Calculated properties

DFT (LDA) predicts that the Ge(Ga) defect (site 2 of 2) in manganese gallium selenide (MnGa2Se4) (I-4) (x_Ge = 25%) has a theoretical gap between filled and empty levels of 0.000 eV.
hybrid DFT (HSE06) predicts that a neutral O vacancy in Ti6Ga2O (Fm-3m) (36-atom cell) has a theoretical gap between filled and empty levels of 0.000 eV.
AM05 gives a neutral Ga vacancy (site 1 of 5) in InGa5AlAs7 (R3m) (42-atom cell) a theoretical gap between filled and empty levels of 0.000 eV.
hybrid DFT (HSE06) gives vanadyl molybdate (VMoO5) (P4/n) a theoretical gap between filled and empty levels of 2.472 eV and a largest spin moment on one atom of 1.011 μB. In the lab, VMoO5 (P4/n) shows an ordered moment of 0.41 μB (for V, 2 K, neutron powder diffraction).
hybrid DFT (HSE06) gives Hf substituting for V (site 3 of 3) in Ba2V3O9 (P21) (1 in 6) a theoretical gap between filled and empty levels of 3.474 eV and a net spin moment of the cell of 1 μB.
DFT (LDA) gives the neutral V(Ga) defect in CuAu-ordered Ga2AsSb (supercell size: 32 atoms) a theoretical gap between filled and empty levels of 0.000 eV.
vdW-DF2 gives the Te(Se) defect (site 1 of 3) in CdHg3Se4 (Pmn21) (substituted fraction x = 1/16) a theoretical gap between filled and empty levels of 0.000 eV.
hybrid DFT (HSE06) gives the neutral V(Ag) defect in Ag2PdO2 (C2/m) (supercell size: 35 atoms) (remark: doubtful: the run may have ended in a false, metastable or unconverged electronic or spin state) a theoretical gap between filled and empty levels of 0.000 eV.
r2SCAN+rVV10 gives the neutral Zn(In) defect in YInZnS3 (Cmcm) (supercell size: 36 atoms) a theoretical gap between filled and empty levels of 0.675 eV.
hybrid DFT (HSE06) gives Sn substituting for In in Na3Ca3InP4 (P63mc) (1 in 4) a theoretical gap between filled and empty levels of 0.000 eV.
DFT (r2SCAN) predicts that the As(Si) defect in ZrPtSi (Pnma) (substituted fraction x = 1/8) has a theoretical gap between filled and empty levels of 0.000 eV.
DFT (PBEsol) gives a neutral P vacancy in Ga2PAs (P21/m) (32-atom cell) a theoretical gap between filled and empty levels of 0.000 eV.
hybrid DFT (HSE06) predicts that the P(O) defect in spinel GeCu2O4 (substituted fraction x = 1/16) (remark: doubtful: the cells may be in different spin or electronic states, so their differences needn't come from the stated change) has a theoretical gap between filled and empty levels of 1.089 eV and a net spin moment of the cell of 1 μB.
hybrid DFT (HSE06) gives the neutral V(Bi) defect (4-fold site) in HfZr2Ni4Bi4 (Fmm2) (supercell size: 33 atoms) a theoretical gap between filled and empty levels of 0.000 eV.
DFT (PBEsol) gives Ga8As7Sb (Pm) a theoretical gap between filled and empty levels of 0.067 eV.
DFT (r2SCAN) predicts that the Cl(S) defect (site 1 of 4) in hexagonal ZIS (P-3m1) (substituted fraction x = 1/24) has a theoretical gap between filled and empty levels of 0.000 eV.